Calculated properties

tetragonal CdMoSbO$_{6}$ (#102)
functional: r2SCAN+U
E above hull: 68 meV/atom
density: 6.47 g/cm^3
SOC-corrected formation energy: -1.703 eV/atom

L21 Co$_{2}$MnAl, dilute limit of In doping
functional: DFT (r2SCAN)
remark: it replaces Al; with a chemical potential of -1.0 eV for the replaced atom
solution enthalpy referenced to the pure solute element: 0.94 eV

ScV3O4Br4 (Fmm2)
functional: HSE06+D3(BJ)
net magnetization: 0.5 μB/atom

monoclinic La$_{8}$Au$_{2}$In (#12)
functional: DFT (r2SCAN)
In atomic magnetic moment μ(In): -0.07 μ_B

cubic lithium tetracyanoborate (#215)
functional: DFT (LDA)
average ε$_{∞}$: 2.192
direction-averaged n(0): 1.481
linear birefringence (e-ray index minus o-ray index): 0.000

trigonal MgTiTe (#156)
functional: r2SCAN+rVV10
formation enthalpy: -0.6 eV/atom

rhombohedral Ca$_{2}$Al$_{3}$Si (#166)
functional: DFT (r2SCAN)
⟨q$_{Bader}$⟩(Ca): 1.27 e
⟨q$_{Bader}$⟩(Al): -0.20 e
⟨q$_{Bader}$⟩(Si): -1.93 e

FeCr3(PO4)6 (P1)
functional: r2SCAN+U
DOS at E$_{F}$: 0.21 per eV per atom

orthorhombic lithium oxide (#62), uniaxial strain ∥ [010]: -0.5%
functional: DFT-PBEsol
remark: without LO-TO splitting
highest optical phonon frequency at Γ: 670 cm-1
measured: unstrained Li2O (antifluorite, Fm-3m): highest zone-centre phonon 520 cm⁻¹ (powder, Raman spectroscopy)

monoclinic KFeTc$_{2}$O$_{8}$ (#12)
functional: r2SCAN+U
net magnetization: 0.2 μB/atom

gamma-Mg$_{17}$Al$_{12}$
functional: DFT (r2SCAN)
formation enthalpy: 0.0 eV/atom
measured: formation enthalpy -110 kJ/mol (α-Mn type)

Ba5Ta4O15 (P-3m1), interstitial Ta
functional: r2SCAN with HSE06 band edges
remark: further charges may be stable
free-to-bound emission linewidth at 300 K (hole capture in charge state +3): 0.65 eV

trigonal Sr$_{3}$TeS$_{2}$ (#164), valence-band holes
functional: r2SCAN+SOC
maximum PF/τ at 300 K: 4.1 ×10¹⁰ W/(m K² s)
maximum PF/τ at 600 K: 7.8 ×10¹⁰ W/(m K² s)
maximum PF/τ at 900 K: 12 ×10¹⁰ W/(m K² s)

Pd2InSn2 (Pmmn)
functional: DFT (r2SCAN)
unscreened plasma energy of the conduction electrons: 5.48 eV
minimum Drude plasma frequency over polarization directions: 4.31 eV
lowest plasmon energy: 12.33 eV
Q$_{LSP}$ (−ε′/ε″) at 633 nm: 0.45
solar-weighted absorptance of an optically thick sample: 33 %
visible light transmittance of a 10 nm film: 20 %

PdAg12Au3 (P4/mmm)
functional: DFT (r2SCAN)
DOS at E$_{F}$ with SOC: 0.25 per eV per atom

CaCeReH6 (F-43m)
functional: DFT (r2SCAN)
magnitude of the Ce spin magnetic moment with spin-orbit coupling: 0.95 μ_B
total m$_{s}$ (with SOC): 0.99 μB per formula unit

orthorhombic SrPrCuSe$_{3}$ (#62)
functional: hybrid DFT (HSE06)
remark: 4f levels left out
theoretical direct band gap: 1.79 eV

monoclinic CrTi$_{2}$Se$_{4}$ (#12)
functional: DFT (r2SCAN)
stiffness coefficient c$_{44}$: 46.3 GPa
stiffness coefficient c$_{55}$: 42.9 GPa
stiffness coefficient c$_{66}$: 32.3 GPa
stiffness coefficient c$_{15}$: -6.5 GPa
stiffness coefficient c$_{25}$: 0.9 GPa
stiffness coefficient c$_{35}$: 1.7 GPa

InPO4 (I41/amd)
functional: PET-OMAD-S (machine-learned potential)
lowest optical-branch frequency at the BZ center (negative for an imaginary mode): 94.65 cm-1
directionally averaged lattice thermal conductivity κ$_{L}$ at 300 K: 6.919 W/(m·K)
lattice thermal conductivity perpendicular to the c axis at 300 K: 6.094 W/(m·K)
c-axis κ$_{lat}$ at 300 K: 8.567 W/(m·K)
Tr(κ$_{L}$)/3 at 300 K with zero isotopic mass variance: 6.928 W/(m·K)

tetragonal Rb$_{2}$MgAlGe$_{2}$ (#115)
functional: DFT (r2SCAN)
G: 13 GPa
Young modulus: 31 GPa

triclinic HgMnBr$_{5}$ (#2)
functional: r2SCAN+U+rVV10
E above hull: 82 meV/atom
density: 5.34 g/cm^3
SOC-corrected formation energy: -0.687 eV/atom

orthorhombic ZrRhAl (#62)
functional: DFT (r2SCAN)
average interband ε₂ between 800 and 2500 nm: 39

Sr3PbF8 (I4/mmm)
functional: r2SCAN+SOC
valence-band spin-splitting energy: 0.00 meV
valence-band spin-splitting strength α$_{v}$: 0.00 eV Å
spin-orbit-induced spin splitting in the conduction band: 0.00 meV
spin-splitting parameter α of the conduction band: 0.00 eV Å

HfO$_{2}$(110) (Pca2$_{1}$)/BaTiO$_{3}$(010) (Amm2) interface
functional: r2SCAN+rVV10
ideal work of separation: 1.83 J/m^2
shortest interatomic distance across the interface: 1.95 Å
interfacial dipole shift: -0.57 eV